Computed values

Crystal, Symmetry, Case, observed, Functional, Remark, Result
NaCdVO₄, Cmcm, 300 K, -, r2SCAN meta-GGA, -, phonon frequency below which 50% of the heat is carried 59 cm-1; phonon frequency below which 90% of the heat is carried 286 cm-1
LaRuRhGa2, I-4m2, -, -, r2SCAN meta-GGA, "metallic, and in good metals electrons carry most of the heat", "electronic thermal conductivity from the Wiedemann–Franz law at 300 K 14 W/m-K; bulk/shear modulus ratio 2.87; compressional wave velocity 4.43 km/s; shear wave velocity 2.16 km/s; Debye-averaged speed of sound 2.43 km/s; Debye characteristic temperature 272 K; κ_L,min 0.69 W/m-K"
NaNdO2, I41/amd, -, -, r2SCAN meta-GGA, -, average Na Bader charge 0.86 e; average Nd Bader charge 2.12 e; average O Bader charge -1.49 e
Bi₂SeS₂, Immm, electrons, -, HSE06 + spin-orbit coupling, -, absolute Seebeck coefficient S(T = 900 K) at doping level N = 1e+18 cm⁻³ -93 μV K⁻¹; absolute Seebeck coefficient S(T = 900 K) at doping level N = 1e+19 cm⁻³ -264 μV K⁻¹; absolute Seebeck coefficient S(T = 900 K) at doping level N = 1e+20 cm⁻³ -192 μV K⁻¹; absolute Seebeck coefficient S(T = 900 K) at doping level N = 1e+21 cm⁻³ -74 μV K⁻¹
ScFeNiP2, I-4m2, -, -, r2SCAN meta-GGA, -, net magnetization 0.32 μ_B/atom
Ta₂RhAl₃, P6₃/mmc, -, -, HSE06 hybrid DFT, -, density of electronic states g(E) within roughly 0.4 eV on either side of the Fermi level 0.433 states/eV per atom; G_H 115.8 GPa; Young's modulus (Voigt–Reuss–Hill average) 289.0 GPa; elastic stiffness constant C11 326.8 GPa; elastic stiffness constant C12 105.5 GPa; elastic stiffness constant C13 124.4 GPa
Zn₂InRuO₆, R3, -, -, r2SCAN meta-GGA, -, largest atom-resolved magnetic moment 1.56 μ_B; magnetic polarization J 0.00 T; energy by which FM order is favored over the best competing order -23 meV per magnetic atom
MnB (manganese monoboride), I4₁/amd, -, "MnB (Pnma): saturation moment per atom 0.9182 μB (powder, magnetometry)", r2SCAN meta-GGA, -, largest atom-resolved magnetic moment 2.25 μ_B; magnetic polarization J 1.52 T; abs(P(E_F)) 6 %; energy by which FM order is favored over the best competing order 11 meV per magnetic atom
Bi on BeTe(110), -, -, -, r2SCAN with HSE06 band edges, this method failed a lab check: a barrier's change between two contacts on one III–V crystal; this method failed a lab check: a barrier's change between two nitrides or other such compounds on Si or Ge, barrier height Φ_Bn 1.35 eV; barrier height Φ_Bp 1.06 eV
stannite copper cobalt tin selenide, -, -, "longitudinal speed of sound 3.754 km/s (stannite, ceramic, 97% dense, 300 K, ultrasonic), transverse speed of sound 1.991 km/s (stannite, ceramic, 97% dense, 300 K, ultrasonic), mean speed of sound 2.226 km/s (polycrystal, 97% dense, ultrasonic), Debye temperature 236 K (stannite, ceramic, 97% dense, 300 K, from elastic constants, ultrasonic)", r2SCAN meta-GGA, -, "bulk/shear modulus ratio 2.42; compressional wave velocity 4.21 km/s; shear wave velocity 2.17 km/s; Debye-averaged speed of sound 2.43 km/s; Debye characteristic temperature 256 K; κ_L,min 0.59 W/m-K"
HfSeH₂, R3m, -, -, r2SCAN meta-GGA, without LO-TO splitting, ω_max(Γ) 1396 cm-1
Ba₃InSb₃, Pnma, -, -, r2SCAN+rVV10, -, centre of gravity of the occupied Sb 5s states with respect to the top of the valence band -8.47 eV; Sb 5p electron count per atom (filled states) 4.5; centre of gravity of the occupied Sb 5p states with respect to the top of the valence band -1.44 eV
NiPu₂O₈, C2/m, -, -, r2SCAN+U, -, shortest Pu–O bond length 1.84 Å; shortest Ni–O bond length 1.97 Å
Sc₃RhGa₃, C2/m, -, -, r2SCAN meta-GGA, -, interband part of Im ε(ω) at a photon energy of 0.5 eV 62; interband part of Im ε(ω) at a photon energy of 0.75 eV 44; interband part of Im ε(ω) at a photon energy of 1 eV 34; interband part of Im ε(ω) at a photon energy of 1.25 eV 32; interband part of Im ε(ω) at a photon energy of 1.5 eV 23; interband part of Im ε(ω) at a photon energy of 2 eV 16
RuNiZnGa, F4̄3m, -, -, rVV10, -, E_form -0.22 eV/atom
Co₂B (dicobalt boride), I4/mcm, -, -, GGA-PBEsol, -, ħω_p (majority spin) 3.8 eV; Fermi-level DOS of majority-spin electrons 0.26 per eV per atom; majority-spin electron–phonon coupling constant λ 0.23; spin-resolved λ_tr for the majority channel 0.25; spin-resolved plasma frequency (minority channel) 2.7 eV; minority-spin density of states at the Fermi level 0.78 per eV per atom